Ba2YS3 (C2/m, No. 12) by r2SCAN+rVV10 -> rms displacement along one axis at 298 K (Ba) 0.094 Å, rms displacement along one axis at 298 K (Y) 0.090 Å, rms displacement along one axis at 298 K (S) 0.093 Å
copper indium sulfide (Pmn21, No. 31) by r2SCAN+D3(BJ)-ATM -> energy of formation -0.6 eV/atom; vs lab value: CuInS2 (I-42d): formation enthalpy = -222 kJ/mol (from 902 to 1,110 K, by Knudsen-cell mass spectrometry)
ordered Sr0.5Ca0.5Zn (Amm2, No. 38) by r²SCAN (remark: metallic, and in good metals electrons carry most of the heat) -> bulk over shear modulus 2.34, longitudinal sound speed 3.53 km/s, transverse sound speed 1.84 km/s, mean sound speed 2.06 km/s, Debye temperature 200 K, minimum lattice thermal conductivity 0.43 W/(m K)
C16H8I2N2O2 (P21/c) by r2SCAN+rVV10 -> distance to the next valence band 0.00 eV
Ca2LaMn3O9 (Pnma, No. 62) by r2SCAN+U -> electrons per atom (filled shells, O 2p) 5.0, band centre from the Fermi level (filled shells, O 2p) -3.51 eV
zinc-blende beryllium oxide, conduction electrons by HSE06 + spin-orbit coupling -> highest power factor over relaxation time (300 K) 9.0 ×10¹⁰ W/(m K² s), highest power factor over relaxation time (600 K) 25 ×10¹⁰ W/(m K² s), highest power factor over relaxation time (900 K) 46 ×10¹⁰ W/(m K² s)
AlGa5P4As2 (Cm, No. 8) by SevenNet-0 (machine-learned potential) -> volume 22 Å³/atom
Mg(CH2N5)2·4H2O (P-1, No. 2) by r2SCAN+rVV10 -> energy above hull 137 meV/atom, cohesive energy 4.16 eV/atom, density 1.79 g/cm³